DFT results

r2SCAN gives ScPtCu$_4$ (space group F$\bar{4}$3m) a distance between nearest copper atoms of 2.41 Å, a shortest Pt–Cu bond length of 2.83 Å and a shortest Sc–Cu bond length of 2.84 Å. r2SCAN predicts that a NbAl$_3$/β-Ga$_2$O$_3$ ($\bar{2}$01) Schottky junction has an interfacial energy of -2.43 J/m2. r2SCAN+U gives CaTiW(PO$_4$)$_3$ (space group Cc) a pressure coefficient of the band gap dE_g/dP of -12.6 meV/GPa, a calculated V(dE_g/dV) of 1.71 eV, a calculated dE_g^dir/d ln V of 1.12 eV, a logarithmic volume derivative of the magnetic moment of 0.12 and a B of 135 GPa. HSE06 gives Bi6MgO4(AsO4)4 (space group P-1) a calculated min. direct gap of 4.82 eV, a calculated band-gap energy (incl. SOC) of 4.29 eV and a calculated min. direct gap (incl. SOC) of 4.38 eV. r2SCAN+rVV10 predicts that Fr$_2$CuAsCl$_6$ (space group Fm$\bar{3}$m) has a calculated band gap E$_g$ of 0.67 eV. r2SCAN gives Sr2LaPd2 (space group P4/mbm) a R(450 nm) of 43 %, a R(550 nm) of 48 %, a R(633 nm) of 54 % and a R(650 nm) of 55 %. r2SCAN predicts that Sb$_6$O$_7$(SO$_4$)$_2$ (space group Ccc2) has a largest longitudinal piezoelectric stress constant of 1.54 C/m², a maximum longitudinal piezoelectric coefficient d$_{33}$* of 20.6 pC/N, a maximum shear piezoelectric charge constant of 28.6 pC/N, an absolute value of the hydrostatic piezoelectric charge coefficient of 24.2 pC/N, a maximum longitudinal g coefficient of 85.7 mV m/N and a max. coupling kt² of 14.3 %. HSE06 predicts that olivine-type NaLuSiO$_4$ has a calculated band gap E$_g$ of 6.14 eV. In the lab, unstrained As2O3 (P21/c) shows a volume of 15.41 Å³/atom (diffraction). rev-vdW-DF2 gives As$_2$O$_3$ (space group R3m) (uniaxial strain ∥ [1$\bar{1}$00]: -3%) (remark: doubtful: it relaxed to a cell whose proportions differ from the given one's by over 8%) a mean atomic volume of 17.8 Å³/atom. MACE-MPA-0 (machine-learned potential) gives Zr$_3$Co$_2$Cu (space group P4/mmm) (+0.5% (001) biaxial strain) a total energy per atom referenced to zero strain of 0.338 meV per atom and an avg. in-plane stress (+ = tension) of 0.652 GPa. r2SCAN gives ScIr$_3$B$_3$ (space group P6$_3$/m) (remark: metallic, and in good metals electrons carry most of the heat) a K/μ of 2.40, a speed of sound (longitudinal) of 4.73 km s⁻¹, a transverse sound velocity of 2.45 km s⁻¹, a mean sound velocity v$_m$ of 2.74 km s⁻¹, a θ$_D$ of 355 K and a glass limit of κ$_{lat}$ of 1.0 W/(m·K). r2SCAN with HSE06 band edges gives fluorine incorporated on the oxygen sublattice in TaVO$_5$ (space group P2$_1$/c) (4e site, x = 0.01, y = 0.52, z = 0.26, in the growth limit that most favours the defect) (remark: further charges may be stable) a formation energy with the Fermi level at midgap of -0.85 eV. an estimate of Ce³⁺'s light (PBEsol ΔSCF and a learned potential's force constants) predicts that Ba$_4$SrH$_4$(CN$_2$)$_3$ (space group Pba2) has an estimated Ce³⁺ Stokes shift of 0.62 eV and an estimated spectral width of each of the two luminescence bands of trivalent cerium at 300 K of 385 meV. r2SCAN gives Mn and Ni on each other's sites in MnNiP (space group P-62m) (charge: 0) an antisite pair formation energy (nearby sites) of 0.98 eV. r2SCAN+rVV10 gives Fm-3m Ni(100) on Fd-3m Ge(100) a shortest nearest-neighbor distance across the interface of 2.25 Å and an interface dipole potential step ΔV of 0.412 eV. HSE06 gives a (001)-oriented surface of BiAlS$_3$ (space group P2$_1$/c) (terminated by Bi over S and S, from the bulk band edges) an E$_{vac}$ − E$_{VBM}$ of 5.37 eV.